Computed values

BiScTe3 (C2/m) by r²SCAN+rVV10 → net magnetic moment 0.00 μB per atom
LiAlSe2 (Pna21) by HSE06 → calculated band gap 4.17 eV [lab value: band gap = 3.6 eV (powder, optical band gap)]
LiMgCdIn (F-43m) by r2SCAN → share of sunlight that a flat surface absorbs 17 %, plasmonic quality −ε1/ε2 at 250 nm 2.76, reflectance at 250 nm 78 %, transmittance of daylight through a film 10 nm thick 27 %, contrast of the reflectance between polarisations at 250 nm 0 points, ratio of the second-greatest to the greatest of the three principal plasma energies 1
KMoAsO6 (P312) by r²SCAN with independent particles and HSE06's gap, at 589 nm → birefringence at 589 nm, if that lies below the direct gap 0.240, refractive index at 589 nm, if that lies below the direct gap 2.11
chalcopyrite AgGaTe2 by vdW-DF-C09 → volume 31.0 Å³ per atom [lab value: volume = 29.51 Å³/atom (diffraction)]
half-Heusler LaPtBi (F-43m) by PBE (remark: without LO-TO splitting) → highest zone-center phonon frequency 126 cm⁻¹
arsenopyrite (FeAsS), under biaxial strain of -2.25% in the (001) plane by HSE06 (remark: doubtful: the k-points may have missed a band edge, or a crossing of bands) → calculated band gap 1.55 eV [lab value: unstrained FeAsS (P21/c): band gap = 0.78 eV]
hcp Li (P63/mmc), -1.5% uniaxial strain along [0001] by PBEsol → density of states within about 0.2 eV of the Fermi level 0.491 states/eV per atom, mean Fermi velocity 7.604 10⁵ m/s, Drude plasma energy (mean over directions) 6.517 eV, Drude plasma energy (in the basal plane) 6.454 eV, Drude plasma energy (along c) 6.641 eV, resistivity times mean free path, ρλ (mean over directions) 9.651 10⁻¹⁶ Ω m² [lab value: unstrained Li (Im-3m): plasma energy = 6.4 eV (by fitting optical data), plasma energy = 6.4 eV (Drude fit to optical data)]
HfS2 (P21/c) by PBEsol → shear modulus (Hill average) 44.41 GPa, Young's modulus (Hill average) 111.5 GPa, Poisson's ratio (Hill average) 0.255, longitudinal speed of sound in a polycrystal 4.413 km/s, transverse speed of sound in a polycrystal 2.532 km/s
LaYI3 (C2/m) by r²SCAN+rVV10 → density 5.18 g/cm³, cohesive energy 3.96 eV/atom
CuTiS2 (P-3m1) by PBEsol → density of states within about 0.2 eV of the Fermi level 0.605 states/eV per atom, mean Fermi velocity 3.503 10⁵ m/s, Drude plasma energy (mean over directions) 4.051 eV, Drude plasma energy (in the basal plane) 4.670 eV, Drude plasma energy (along c) 2.367 eV, resistivity times mean free path, ρλ (mean over directions) 11.99 10⁻¹⁶ Ω m²
ordered InAl0.5Ga0.5O3 (Cm), under biaxial strain of +4.5% in the (100) plane by PBEsol → volume 12.1 Å³ per atom
Mg (I4/mmm) by r2SCAN → density 1.79 g/cm³, energy above competing phases 27 meV/atom, cohesive energy 1.68 eV/atom, states at Fermi level 0.39 per eV per atom [lab value: Mg (P63/mmc): cohesive energy = 145 kJ/mol (0 K); Mg (phase not stated): density = 1.74 g/cm³ (hexagonal)]
alpha-BaCu2Se2, temperature: 300 by self-consistent phonons (a learned potential corrected by r²SCAN, on DFT's structure as the potential relaxed it when warm) → lowest static frequency in the superlattice at 300 K by SCPH in a potential corrected to r2SCAN 28 cm⁻¹, static frequency of the softest mode that doubles the cell at 300 K by SCPH in a potential corrected to r2SCAN 28 cm⁻¹, static frequency of the lowest optical mode at Γ at 300 K by SCPH in a potential corrected to r2SCAN 41 cm⁻¹, anharmonicity σ at 300 K by SCPH in a potential corrected to r2SCAN 0.38, volume at 300 K by SCPH in a potential corrected to r2SCAN 22.10 Å³ per atom, vibrational free energy at 300 K by SCPH in a potential corrected to r2SCAN -51.4 meV per atom [lab value: volume = 21.75 Å³/atom (diffraction)]
antifluorite K2Se by PBEsol → lowest optical phonon at the zone centre (negative if imaginary) 121.2 cm⁻¹
antifluorite Na2Te, under biaxial strain of -1.6% in the (001) plane by PBEsol → hole mass (harmonic mean over directions) 0.612 m_e, energy relative to the unstrained cell 2.596 meV/atom, mean in-plane stress, positive in tension -0.623 GPa
LiCaAs (Pnma) by r²SCAN+rVV10 → lowest optical vibration at Γ 91 cm⁻¹, highest vibration at Γ, with the longitudinal shift 399 cm⁻¹
Co3As2O6 (I-43m) by r²SCAN+U → calculated band gap 2.82 eV
Mg2Pb (Fm-3m), +1% uniaxial strain along [110] by PBEsol → calculated band gap 0.00 eV
Cs2PdHgH6 (I4/mmm) by r2SCAN → volume 18.0 Å³ per atom
(BCl3)(BrCl) (Cm) by r²SCAN+D4 → volume 29.9 Å³ per atom
Ag2Al (Pnma) by a learned potential, quasi-harmonic to first order, on a structure that the potential relaxed and DFT didn't → mean linear thermal expansion at 300 K by a learned potential 18.4 10⁻⁶/K, mean Grüneisen parameter at 300 K by a learned potential 2.41, thermal pressure coefficient at 300 K by a learned potential 5.86 MPa/K, thermal expansion along a at 300 K by a learned potential 22.6 10⁻⁶/K, thermal expansion along b at 300 K by a learned potential 14.4 10⁻⁶/K, thermal expansion along c at 300 K by a learned potential 18.1 10⁻⁶/K [lab value: Ag2Al (P63/mmc): linear thermal expansion coefficient = 21 10⁻⁶/K (powder, along c, 298 K, X-ray diffraction); Ag2Al (hexagonal, P63/mmc): linear thermal expansion coefficient = 24 10⁻⁶/K (in the basal plane, 298 K, X-ray diffraction); Ag2Al (P63/mmc): linear thermal expansion coefficient = 23 10⁻⁶/K (293 K, polycrystalline average derived from measured a- and c-axis expansion, X-ray diffraction)]
LiB (P63/mmc) by r2SCAN → phonon-limited resistivity at 300 K along the best direction in r2SCAN 4.52 μΩ cm, ratio of the highest to the lowest resistivity by direction in r2SCAN 10.07, phonon-limited resistivity at 77 K by Ziman's formula 1.10 μΩ cm, rise of the phonon-limited resistivity with temperature at 300 K in r2SCAN 0.43 % per K, Drude lifetime of the electrons at 300 K in r2SCAN 17.8 fs, plasma energy in r2SCAN 4.93 eV
Ti4Fe2O (C2/m), under biaxial strain of +1% in the (001) plane by PBE (remark: doubtful) → volume 13.4 Å³ per atom [lab value: unstrained Ti4Fe2O (Fd-3m): volume = 12.82 Å³/atom (diffraction)]
BaPt3 (R-3m), compare: mixture by BEEF-vdW → formation energy in BEEF-vdW -0.649 eV per atom, spread of the formation energy over BEEF-vdW's ensemble 0.152 eV per atom, spread of the energy above the mixture of its competing phases 48 meV per atom, share of the ensemble in which it lies below the mixture of its competing phases 29 %
Mn4FeCr3F20 (P-1) by r²SCAN+U → density 3.74 g/cm³, energy above competing phases 24 meV/atom
Co6Pt (R-3) by r2SCAN → density 11.27 g/cm³, energy above competing phases 55 meV/atom, cohesive energy 4.87 eV/atom, states at Fermi level 0.91 per eV per atom
TiTaCu2 (Fm-3m) by PBEsol (remark: without LO-TO splitting) → highest zone-center phonon frequency 236 cm⁻¹
YHgTlPb (P4/mmm) by r2SCAN → density 11.14 g/cm³, energy above competing phases 14 meV/atom, cohesive energy 2.74 eV/atom, states at Fermi level 0.48 per eV per atom
K3CrF6 (Fm-3m) by r²SCAN+U → density 2.84 g/cm³
LiHF2 (I-4m2) by HSE06 → calculated least direct gap 9.99 eV, density 1.79 g/cm³ [lab value: LiHF2 (R-3m): density = 2.22 g/cm³]
BaMgSiS4 (I222) by r2SCAN → density 2.89 g/cm³, energy above competing phases 29 meV/atom, cohesive energy 4.47 eV/atom